Calculated properties

We ran r²SCAN on Cr$_2$IrPt [Cmcm] and found that its atomic volume is 13.9 A^3/atom.

We ran r²SCAN on C40 VSi$_2$ (remark: metallic, and in good metals electrons carry most of the heat) and found that its electronic thermal conductivity κ$_e$ at 300 K estimated using the Wiedemann-Franz law is 15 W/m-K, its Pugh ratio (K/G) is 1.16, its longitudinal sound velocity is 9.24 km s⁻¹, its transverse acoustic velocity is 5.85 km s⁻¹, its v$_m$ is 6.44 km s⁻¹, its θ$_{Debye}$ is 826 K and its minimum phonon thermal conductivity is 2.2 W/m-K. Experiment gives it a longitudinal speed of sound of 8.757 km/s (ultrasonic), a transverse speed of sound of 5.535 km/s (ultrasonic) and a Debye temperature of 660 K (calorimetric, low-temperature specific heat).

When Cs$_2$NaInBi$_2$ [Ibam] is calculated with r2SCAN+rVV10, the C44 is 3.6 GPa, the C55 is 12.9 GPa and the C66 is 4.0 GPa.

We ran HSE on interstitial Ba (Ba$_{\mathrm{i}}$) in BaWO$_4$ [P2$_1$/c] (remark: further charges may be stable) and found that its trap level E$_t$ − E$_v$ (+2/+1) is 4.07 eV and its trap depth E$_c$ − E$_t$ (+2/+1) is 1.07 eV.

When BaLa$_2$FeN$_4$ [Cmcm] is calculated with r²SCAN (remark: has imaginary modes), the lowest phonon frequency ω$_{min}$ (imaginary shown as negative) is -58 cm^-1.

When MnSnO$_4$ [Cmmm] (at T = 300 K) is calculated with r2SCAN+U, the κ$_L$ along a is 38 W/m-K, the κ$_{ph}$ ∥ b is 26 W/m-K and the phonon thermal conductivity parallel to c is 55 W/m-K.

When Ta$_2$Si [I4/mcm] is calculated with PBEsol with spin–orbit coupling, the plasma frequency along the a axis is 2.5 eV and the ω$_p$ (E ∥ c) is 3.2 eV.

When Ir$_4$YBiO$_{12}$ [C2/m] is calculated with r²SCAN, the atomic volume is 12.6 A^3/atom.